Computed values

At the HLE16 level, an ultrathin sheet of monoclinic PbMnBr₄ [P2/m] (1 layer) shows a magnetic moment per atom of 0.8 μ_B/atom.
At the r2SCAN+U level, monoclinic CuMgMn₃O₈ [C2/m] shows an occupation n_3d per Cu atom of 9.2, a mean energy of the filled copper 3d states measured from the valence band edge of -3.89 eV, an occupation n_3d per Mn atom of 4.8, a mean energy of the filled manganese 3d states measured from the valence band edge of -4.70 eV, an occupation n_2p per O atom of 5.0 and a mean energy of the filled oxygen 2p states measured from the valence band edge of -3.67 eV.
At the DFT-HSE06 level, tetragonal NaBi₄Mg₂O₄F₉ [I4/mmm] shows a calculated band gap Eg of 4.5 eV.
According to DFT-r2SCAN, the (111) surface of MnRh3 [Pm-3m] has a work function Φ of 4.8 eV.
At the DFT-r2SCAN level, monoclinic Y₃In₂Al₂ [C2/m] shows an interband imaginary permittivity ε″ at 3 eV of 12 and an interband imaginary permittivity ε″ at 5 eV of 7.9.
At the r2SCAN+rVV10 level, tetragonal K₂BaGeSe₄ [I4̄2m] shows a main component Vzz of the EFG tensor at K of -3.03 ×10²¹ V/m², a potassium electric field gradient (EFG) asymmetry parameter of 0.34, an absolute value of eQV_zz/h at the potassium nucleus of 4.42 MHz, a highest-frequency K NQR line of 2.25 MHz, a main component Vzz of the EFG tensor at Ba of -15.1 ×10²¹ V/m² and a barium electric field gradient (EFG) asymmetry parameter of 0.00.
At the DFT-PBEsol level, triclinic AlIn₃P₂AsSb [P1] (+1% uniaxial strain along [010]) shows a mean atomic volume of 27 Å³ per atom.
Experiment gives Cs2MgGe3Se8 (P212121) a = 7.663, b = 12.724, c = 17.772 Å (293 K, diffraction, on the paper's own axes). At the DFT-PBE level, orthorhombic Cs₂MgGe₃Se₈ [P2₁2₁2₁] shows an a of 7.811 Å, a cell parameter along the b axis of 13.889 Å and a lattice constant c of 18.067 Å.
According to r2SCAN+rVV10, trigonal Th₂AsI₂ [P3̄m1] has a real part of the dielectric function at 633 nm of 2.0 and an imaginary permittivity ε″ at 633 nm of 8.7.
At the DFT-r2SCAN level, orthorhombic YRuIn₂ [Cmcm] shows a main component Vzz of the EFG tensor at In of -9.12 ×10²¹ V/m², an indium electric field gradient (EFG) asymmetry parameter of 0.71, an absolute value of eQV_zz/h at the indium nucleus of 170 MHz and a highest-frequency In NQR line of 27.2 MHz.
According to Stillinger-Weber (force field), trigonal HgZn₇S₆Se₂ [P3m1] has a lowest zone-centre optic mode frequency (negative when imaginary) of 27.96 cm-1.
At the DFT-HSE06 level, CsNa2Cu3As2 [R-3m] shows a calculated lowest direct bandgap of 1.11 eV and a calculated Eg (with SOC) of 1.05 eV.
At the DFT-r2SCAN level, ErPdGa2 [Cmcm] shows a C11 of 193 GPa, a C12 of 69.0 GPa, a C13 of 98.6 GPa, a C22 of 195 GPa, a C23 of 65.1 GPa and a C33 of 155 GPa.
According to DFT-r2SCAN, Pd8Sn2Bi [Immm] has an interband imaginary permittivity ε″ at 3 eV of 8.9 and an interband imaginary permittivity ε″ at 5 eV of 6.4.
According to DFT-r2SCAN, Remeika phase Sm₃Rh₄Sn₁₃ has a Rh–Sn nearest-neighbor distance of 2.66 Å, a distance between nearest tin atoms of 2.98 Å and a Sm–Sn nearest-neighbor distance of 3.41 Å.
At the DFT-HSE06 level, orthorhombic InAl₄As₄Sb [Imm2] shows a calculated Eg (direct) of 1.615 eV.
At the MACE-MPA-0 (machine-learned potential) level, LiFeF4 [Cmmm] (+1.6% uniaxial strain along [100], other dimensions held) shows a frequency of the highest optical mode at Γ in the computed cell of 479.3 cm-1, an E_strained − E_unstrained of 1.535 meV atom⁻¹ and a uniaxial stress σ (positive in tension) of 2.478 GPa.
According to DFT-HSE06, tetragonal Ca₂BiAs₂ [P4/mbm] has a calculated band gap Eg of 0.0 eV.
According to PET-OMat-S (machine-learned potential), Mg5S2SeTe2 [R3m] has a lowest zone-centre optic mode frequency (negative when imaginary) of 27.33 cm-1.
As measured, Sr2Nb2O7 (Cmc21) has a refractive index of 2.17 (at 589 nm, greatest principal value). At the DFT-PBEsol level, monoclinic strontium pyroniobate [C2/m] shows a lowest zone-centre optic mode frequency (negative when imaginary) of 84.45 cm-1, a ⟨ε∞⟩ of 3.467, an isotropic average of the lattice thermal conductivity tensor at 300 K of 2.953 W m-1 K-1, a mean κ_lat of the monoisotopic crystal at T = 300 K of 2.955 W m-1 K-1 and a n∞ (orientational average) of 1.862.
According to r2SCAN+rVV10, Cs2CuSb [Cmcm] has an n-type DOS effective mass of 0.90 m0, a 300 K effective density of conduction-band states NC of 2.1e+19 per cm³, an energy offset of the second conduction band from the first of 0.40 eV, a mh of 2.3 m0, a hole density-of-states effective mass of 2.5 m0 and an effective density of states for holes at T = 300 K of 9.9e+19 per cm³.
At the rev-vdW-DF2 level, monoclinic PtZrTiSe₆ [Cm] shows a calculated band gap Eg of 0.3 eV.
According to r2SCAN+rVV10 shifted to the HSE06 gap, monoclinic YUSe₄ [C2/m] has a calculated absorption onset relative to the band gap of 0.16 eV, an optical absorption edge at 10 μm⁻¹ (direct transitions only) of 2.30 eV, an α_dir(589 nm) of 3.4 per μm and a limiting efficiency of a 0.5-micrometre-thick solar cell based on the direct absorption spectrum of 22.8 %.
According to DFT-PBEsol, trigonal CrTiSiC₃ [P3m1] (on the lattice of WTiSiC3) has a lowest zone-centre optic mode frequency (negative when imaginary) of 87.54 cm-1.
As measured, the interface of Ge with AlAs has a conduction band offset of 0.55 eV (AlAs's edge is the higher, 300 K). According to HSE06 + spin-orbit coupling, the Ge–AlAs heterointerface on a (110) AlAs substrate (remark: this method failed a lab check: barrier for electrons) has a band offset CBM(AlAs) − CBM(Ge) of 0.0476 eV.
According to r2SCAN+rVV10, melt-quenched amorphous As₄₅Se₂₆Te₂₉ (remark: a learned potential made the glass) has an electronic dielectric constant of 13.1 and a total static dielectric constant of 21.6.
According to DFT-r2SCAN, monoclinic MnPd₆Ag₃ [P2₁/m] has a formation enthalpy of -0.1 eV/atom.
According to r2SCAN + spin-orbit coupling, electron carriers in cubic LaY₃O₆ [Ia3̄] has a S (900 K, doping 1e+18 cm⁻³) of -689 uV/K, a S (900 K, doping 1e+19 cm⁻³) of -491 uV/K, a S (900 K, doping 1e+20 cm⁻³) of -302 uV/K and a S (900 K, doping 1e+21 cm⁻³) of -145 uV/K.
At the r2SCAN+rVV10 level, a Ti(101̄0) [P6₃/mmc]/CaTiSiO₅(100) [P2₁/c] junction shows a shortest distance across the interface of 1.92 Å and an interface dipole potential step ΔV of 0.19 eV.
At the DFT-r2SCAN level, tetragonal MgHfPt₂ [P4/mmm] shows a mean atomic volume of 17 Å³ per atom.
According to DFT-r2SCAN, a (112) slab of orthorhombic Ca₂ReC₂ [Pnma] has a work function Φ of 3.0 eV.
According to TM, tetragonal Al₂Sc₂Zr [I4/mmm] has a density of states N(E) averaged over approximately EF ± 0.2 eV of 0.949 states/eV per atom.